First-principles data

formula	space group	system	lab value	theory	remark	calculated band gap [eV]
BaZrAs2	R-3m	-	-	hybrid DFT (HSE06)	-	0.00
YLu2Au3	P4/mmm	-	-	LAK	-	0.00
Bi3MoO7	C2	-	-	hybrid DFT (HSE06)	-	1.97
CoCrFe2	I-4m2, #119	fixed CrFe2Rh cell	-	optB86b-vdW	doubtful	0.00
B20 FeGe	P213, #198	-	band gap = 0 eV (a metal, no gap)	DFT (LDA)	-	0.09
Zn3Al2Sn3As8	I-43m	-	-	hybrid DFT (HSE06)	-	0.85
HfNi6Sc3Zr2	C2/m, #12	(001) in-plane biaxial strain of +1%	-	hybrid DFT (HSE06)	-	0.00
Lu5O12Re2	C2/m, #12	-	-	hybrid DFT (HSE06)	-	0.59
Ba3InP3	Pnma, #62	-	-	hybrid DFT (HSE06)	-	1.23
Cu2GeSe2Te2Zn	Fmm2, #42	-	-	hybrid DFT (HSE06)	doubtful	0.27
Ge4Mg2Pt4Sr	I-42m, #121	-	-	DFT (r2SCAN)	-	0.00
BrF2HgRb	P21/m, #11	(110) face, slab thickness = 7.8 Å	-	HISS	-	4.67
Sc4HfAl2	R-3m	-	-	DFT (r2SCAN)	-	0.00
H6Li2Pt	Fm-3m, #225	-	-	hybrid DFT (HSE06)	-	3.90
CdPb2SSe2	I4mm, #107	(001) in-plane biaxial strain of -1.6%	-	DFT (r2SCAN)	-	0.00
BNaO2	R-3c, #167	-	-	DFT (r2SCAN)	-	4.91
Ge2NbSi4W2	Fmm2, #42	under uniaxial strain of -2.25% in the [010] direction	-	hybrid DFT (HSE06)	-	0.00
AlCo3Si5	C2/c, #15	(110) face, slab thickness = 9.7 Å	-	hybrid DFT (HSE06)	-	0.00
chalcopyrite CuInS2	I-42d, #122	-	band gap = 1.55 eV (bulk)	LAK	-	0.48
Pb4S3Se2Zn	I4mm, #107	-	-	vdW-DF3-opt1	-	0.22
Mg3O8Si2Zn	Cm, #8	under uniaxial strain of +1% in the [001] direction	-	hybrid DFT (HSE06)	-	5.60
Mg3Ge2	P43212	-	-	DFT (LDA)	-	0.00
In2TaTi3	P4/mmm, #123	5 GPa	-	hybrid DFT (HSE06)	-	0.00
Pd2Te3Zr	P21/m, #11	-	-	hybrid DFT (HSE06)	-	0.00
SbS2H	R3m	-	-	DFT (LDA)	-	0.00
CrO8P2Sr	P-1, #2	-	-	hybrid DFT (HSE06)	-	1.78
CuIr9Nb2	P4/mmm, #123	-	-	DFT (r2SCAN)	-	0.00
InMg3	P63/mmc, #194	fixed Ti3In cell	unstrained InMg3 (AuCu3 type, Pm-3m): band gap = 0 eV (a metal, no gap)	HISS	-	0.00
AlCa	Cmcm, #63	-	-	DFT (r2SCAN)	-	0.00
C4Ga2Nb9Zn3	P-6m2, #187	-	-	DFT (r2SCAN)	-	0.00
AlEuF5	Immm, #71	-	-	DFT (r2SCAN)	-	0.81
Ag3C6FeN6	P-31m, #162	-	-	WC	-	0.00